First-principles data

wittichenite (BiCu3S3) | r²SCAN | ΔH_f -0.29 eV atom⁻¹; vs lab value: formation enthalpy = -0.3108 eV/atom (298 K, EMF)
tetragonal Fe4Al3GaGe4 in I4mm | r²SCAN | ΔH_f -0.04 eV atom⁻¹
rhombohedral Ag2PbHgBr6 in R3 | r2SCAN+rVV10 | ΔH_f -0.61 eV atom⁻¹
rhombohedral La2IrNi in R3m | MACE-MPA-0 (machine-learned potential) (remark: doubtful: it includes the strain energy of another functional's geometry) | ΔH_f -0.46 eV atom⁻¹
orthorhombic PtGe | rVV10 | ΔH_f -0.41 eV atom⁻¹; vs lab value: formation enthalpy = -91 kJ/mol (by direct synthesis calorimetry)
tetragonal Sn3Ge2Si in I-4m2 | PBEsol | ΔH_f 0.07 eV atom⁻¹
trigonal Hf2TaW2N5 in P3m1 | r²SCAN | ΔH_f -0.95 eV atom⁻¹
monoclinic Y2Mg3Ni2 in C2/m | r²SCAN | ΔH_f -0.23 eV atom⁻¹
tetragonal MgRuGa in I4mm | PBEsol | ΔH_f -0.22 eV atom⁻¹
tetragonal Sr2Ni4InAs3 in P-4m2 | r²SCAN | ΔH_f -0.60 eV atom⁻¹
tetragonal LaPd3Si in P4mm | MACE-MPA-0 (machine-learned potential) | ΔH_f -0.88 eV atom⁻¹
rhombohedral Cd2Mg4S5Se in R3m | LDA | ΔH_f -1.14 eV atom⁻¹
rhombohedral CuFe(BO3)2 in R-3 | r2SCANh | ΔH_f -1.88 eV atom⁻¹
monoclinic K2Na2LiReO6 in C2/m | r²SCAN | ΔH_f -1.88 eV atom⁻¹
ScNb2Al in P4/mmm | PET-OMat-S (machine-learned potential) | ΔH_f -0.15 eV atom⁻¹
TiW4C5 in R-3m | r²SCAN | ΔH_f -0.30 eV atom⁻¹
Hg3AsS4Br in P63mc | revTPSS | ΔH_f -0.20 eV atom⁻¹
rhombohedral InGa4Al2As7 in R3m | PBEsol | ΔH_f -0.32 eV atom⁻¹
monoclinic Ca11Zn6Sb12 in C2/m | r2SCAN+rVV10 | ΔH_f -0.92 eV atom⁻¹
monoclinic Tl2PdAs2Se5 in C2/c | r2SCAN+rVV10 | ΔH_f -0.25 eV atom⁻¹
orthorhombic AuAl in Pnma | r²SCAN | ΔH_f -0.40 eV atom⁻¹; vs lab value: AuAl (phase not stated): formation enthalpy = -18.5 kcal/mol (298 K)
monoclinic K2SiO3 in P2_1/c | RPBE (remark: it relaxed far from the starting structure) | ΔH_f -2.19 eV atom⁻¹; vs lab value: K2SiO3 (phase not stated): formation enthalpy = -357.1 kcal/mol (single crystal, 298 K)
Ca2ScNbO6 in Fm-3m | MACE-MPA-0 (machine-learned potential) | ΔH_f -3.11 eV atom⁻¹
trigonal Ti10Si7 in P-31m | r²SCAN | ΔH_f -0.78 eV atom⁻¹
rhombohedral Ba4TiO6 in R-3c | r²SCAN | ΔH_f -3.03 eV atom⁻¹
monoclinic MnAl6Si4O19 in P2_1/m | r2SCAN+U | ΔH_f -3.06 eV atom⁻¹
Ba6BiI5 in C2/m | r2SCAN+rVV10 | ΔH_f -1.59 eV atom⁻¹
orthorhombic TaSi2 in Cmcm | RPA@r2SCAN | ΔH_f -0.22 eV atom⁻¹; vs lab value: TaSi2 (C40, P6222): formation enthalpy = -27.7 kcal/mol, or -0.4 eV/atom (298 K)
MnxRh1−xSn2 (x = 0.75) in I4/mcm, random solid solution | r²SCAN | ΔH_f -0.07 eV atom⁻¹
triclinic MgBi2F12 in P-1 | r2SCAN+rVV10 | ΔH_f -2.40 eV atom⁻¹
rhombohedral CaZnSn2 in R-3m | r²SCAN | ΔH_f -0.41 eV atom⁻¹
tetragonal BeCdGeTe4 in I-4 | WC | ΔH_f -0.19 eV atom⁻¹